Measured properties

| composition | unit cell volume, measured |
|---|---|
| Pr7Co6Al7 (P4/mbm, Z = 2) | 803.5 Å³, or 20.09 Å³ per atom |
| RbMnCl3 (hexagonal, P63/mmc, 30 atoms per cell, single crystal, X-ray diffraction) | 791.6 Å³, or 26.39 Å³ per atom |
| SmC6N9 (Cmcm, Z = 4, diffraction) | 900.3 Å³, or 14.07 Å³ per atom |
| LiBH4 (P63mc, Z = 2, 400 K, neutron powder diffraction) | 109.1 Å³, or 9.09 Å³ per atom |
| Pu (fcc, Fm-3m, 4 atoms per cell) | 99.9 Å³, or 24.97 Å³ per atom |
| ZrNi2 (MgCu2 type (C15), Fd-3m, Z = 8) | 332.1 Å³, or 13.84 Å³ per atom |
| SrV3O7 (Pmmn, 22 atoms per cell, 175 K, diffraction) | 294.6 Å³, or 13.39 Å³ per atom |
| Ce2CuSbS5 (Ima2, Z = 4, 200 K, diffraction) | 756 Å³, or 21.00 Å³ per atom |
| AsI3 (D0_5, trigonal, R-3, hexagonal axes, Z = 6) | 965.4 Å³, or 40.23 Å³ per atom |
| Na8Cl2Al2Be2Si8O24 (tugtupite, I-4, 46 atoms per cell) | 662.4 Å³, or 14.40 Å³ per atom |
| UH4C5N2O7 (P21/c, 76 atoms per cell, 173 K, diffraction) | 827.7 Å³, or 10.89 Å³ per atom |
| YSb (rock salt, Fm-3m, 8 atoms per cell, powder XRD refinement) | 234.1 Å³, or 29.26 Å³ per atom |
| NaCr2InH4O10 (C2/m, Z = 2, 293 K, diffraction) | 410.2 Å³, or 11.40 Å³ per atom |
| Cs2LiVS4 (Fddd, 64 atoms per cell, X-ray diffraction) | 1919 Å³, or 29.98 Å³ per atom |
| HfOs2 (P63/mmc, 12 atoms per cell, polycrystal, powder X-ray diffraction) | 197.9 Å³, or 16.49 Å³ per atom |
| CdI2 (P3m1, 21 atoms per cell, diffraction) | 744.9 Å³, or 35.47 Å³ per atom |